DFT results

r2SCANh gives monoclinic ordered LiSn$_{0.5}$Si$_{0.5}$S$_{2}$ (space group Cm) a calculated lowest direct bandgap of 3.02 eV, a calculated E$_{gap}$ with SO coupling of 2.81 eV, a calculated density of 2.87 g/cm3 and an energy relative to competing phases of 14 meV/atom.
HSE06 gives monoclinic Cd$_{3}$SSe$_{2}$ (space group Cc) a calculated lowest direct bandgap of 1.69 eV and a calculated E$_{gap}$ with SO coupling of 1.61 eV.
HSE06 gives monoclinic AcCeRb$_{2}$Se$_{4}$ (space group P2/m) a calculated lowest direct bandgap of 3.15 eV.
HSE06 gives orthorhombic As$_{4}$ClCuS$_{3}$ (space group Pbcm) a calculated lowest direct bandgap of 2.33 eV and a calculated E$_{gap}$ with SO coupling of 2.33 eV.
HSE06 predicts that orthorhombic NaO$_{4}$ScTi (space group Pmc2$_{1}$) has a calculated lowest direct bandgap of 4.29 eV.
HSE06 gives LiMgHgF6 (space group C2/c) a calculated lowest direct bandgap of 1.58 eV and a calculated E$_{gap}$ with SO coupling of 1.58 eV.
r2SCAN predicts that CsKSnO3 (space group C2/c) has a calculated lowest direct bandgap of 2.83 eV and a calculated E$_{gap}$ with SO coupling of 2.81 eV.
r2SCAN+rVV10 gives monoclinic MnS$_{6}$Ta$_{2}$ (space group C2/m) a calculated lowest direct bandgap of 0.27 eV and a calculated E$_{gap}$ with SO coupling of 0.22 eV.
HSE06 predicts that orthorhombic AsCuS$_{2}$ (space group Pnma) has a calculated lowest direct bandgap of 1.20 eV and a calculated E$_{gap}$ with SO coupling of 1.15 eV.
r2SCAN+U predicts that CaNp4O12 (space group C2/m) has a calculated lowest direct bandgap of 1.40 eV and a calculated E$_{gap}$ with SO coupling of 0.87 eV.
HSE06 gives monoclinic C$_{9}$H$_{10}$ClNO$_{3}$ (space group Cc) a calculated lowest direct bandgap of 5.09 eV and a calculated E$_{gap}$ with SO coupling of 5.00 eV.
HSE06 gives CrUI6 (space group C2/m) a calculated lowest direct bandgap of 1.60 eV.
r2SCAN+rVV10 predicts that monoclinic Br$_{4}$F$_{2}$HfRb$_{2}$ (space group C2/m) has a calculated lowest direct bandgap of 3.72 eV and a calculated E$_{gap}$ with SO coupling of 3.60 eV.
r2SCAN predicts that orthorhombic hafnia (space group Pbca) has a calculated lowest direct bandgap of 4.56 eV and a calculated E$_{gap}$ with SO coupling of 4.55 eV. When HfO2 (monoclinic, P21/c) is measured, the smallest direct gap is 5.61 eV (powder, 300 K, diffuse reflectance). When HfO2 (phase not stated) is measured, the band gap is 5.65 eV (300 K).
HSE06 gives triclinic C$_{11}$H$_{9}$CuIN$_{3}$O (space group P-1) a calculated lowest direct bandgap of 2.67 eV, a calculated E$_{gap}$ with SO coupling of 2.63 eV and a calculated minimum direct band gap with spin-orbit coupling of 2.63 eV.
HSE06 predicts that monoclinic Ac$_{3}$O$_{10}$Tc$_{2}$ (space group C2/m) has a calculated lowest direct bandgap of 1.06 eV.
HSE06 predicts that trigonal CF$_{2}$Sc$_{2}$ (space group P-3m1) has a calculated lowest direct bandgap of 2.37 eV.
HSE06 predicts that monoclinic K$_{2}$(HCO$_{3}$)F·H$_{2}$O (space group P2$_{1}$/m) has a calculated lowest direct bandgap of 6.95 eV.
r2SCAN+rVV10 predicts that orthorhombic Cl$_{5}$CuHgTl$_{2}$ (space group Cmc2$_{1}$) has a calculated lowest direct bandgap of 0.82 eV and a calculated E$_{gap}$ with SO coupling of 0.75 eV.
HSE06 gives orthorhombic CsGaS$_{3}$Yb (space group Cmcm) a calculated lowest direct bandgap of 0.76 eV.
HSE06 predicts that monoclinic O$_{2}$ScSeY (space group P2$_{1}$/m) has a calculated lowest direct bandgap of 3.81 eV and a calculated E$_{gap}$ with SO coupling of 3.22 eV.
HSE06 predicts that orthorhombic BrCl$_{3}$Re (space group Pbca) has a calculated lowest direct bandgap of 2.48 eV.
r2SCAN+U+rVV10 predicts that KLiCo2Cl6 (space group C2/c) has a calculated lowest direct bandgap of 3.46 eV.
HSE06 gives Sr2CuZnO2Se2 (space group P3m1) a calculated lowest direct bandgap of 1.36 eV.